DFT results

r2SCAN+rVV10 predicts that Ba3Ce2UP6 in C2/m has a cell volume per atom of 29 A^3/atom. r2SCAN gives orthorhombic Cd3SnS3Te in Amm2 a cell volume per atom of 24 A^3/atom. PET-OMat-S (machine-learned potential) predicts that triclinic Rh4Cu6NiRu in P-1 has a cell volume per atom of 13 A^3/atom. LDA gives orthorhombic CsNa2Bi in Pmmn (pressurized to 6 GPa) a cell volume per atom of 26 A^3/atom. r2SCAN predicts that tetragonal Sc2ZnGe2 in P4/mbm has a cell volume per atom of 18 A^3/atom. PBEsol gives trigonal CoPtF6 in P-31c a cell volume per atom of 12 A^3/atom. Measurements on CoPtF6 (R-3) find a volume of 12.46 Å³/atom (diffraction). r2SCAN gives orthorhombic LaCu3Ge in Cmcm a cell volume per atom of 18 A^3/atom. r2SCAN+rVV10 gives orthorhombic Rb2TeS2 in Cmc2_1 a cell volume per atom of 32 A^3/atom. r2SCAN+rVV10 gives orthorhombic EuCl2 in Pnma a cell volume per atom of 24 A^3/atom. optB86b-vdW predicts that CrB-type SrSi has a cell volume per atom of 27 A^3/atom. Experimentally, it has a volume of 27.64 Å³/atom (diffraction). r2SCAN predicts that orthorhombic YWFe11 in Imm2 has a cell volume per atom of 13 A^3/atom. r2SCAN predicts that NaBa4B10O18ClF2 in P21/c has a cell volume per atom of 12 A^3/atom. In the lab, NaBa4B10O18ClF2 (P21/c) shows a volume of 12.23 Å³/atom (296 K, diffraction). r2SCAN+rVV10 gives rhombohedral HgPuI2 in R3m a cell volume per atom of 38 A^3/atom. B3LYP gives triclinic TlCu12Al11Te12S12 in P1 a cell volume per atom of 24 A^3/atom. r2SCAN+rVV10 predicts that Hf4Bi3S in Pmmn has a cell volume per atom of 25 A^3/atom. r2SCAN predicts that monoclinic TaWS5 in C2/c has a cell volume per atom of 21 A^3/atom. HSE06+D3 gives monoclinic C10H4N4S4 in P2_1/c (pressurized to 4 GPa) a cell volume per atom of 11 A^3/atom. Experimentally, C10H4N4S4 (P21/c) at ambient pressure has a volume of 13.06 Å³/atom (291 K, diffraction). r2SCAN+rVV10 predicts that Y4AuTe3 in R-3m has a cell volume per atom of 28 A^3/atom. PBEsol predicts that tetragonal BaMgO2 in P4/mmm has a cell volume per atom of 16 A^3/atom. r2SCAN predicts that monoclinic Sr4MgAg in P2_1/m has a cell volume per atom of 41 A^3/atom. r2SCAN gives tetragonal Ca2GeB2O7 in P-42_1m a cell volume per atom of 11 A^3/atom. PET-OMat-S (machine-learned potential) gives HfZr4In in P4/mmm a cell volume per atom of 23 A^3/atom. r2SCAN gives cubic Yb2CdPb in Fm-3m a cell volume per atom of 27 A^3/atom. HSE06 gives monoclinic Ti(CO3)2 in P2_1/c a cell volume per atom of 12 A^3/atom.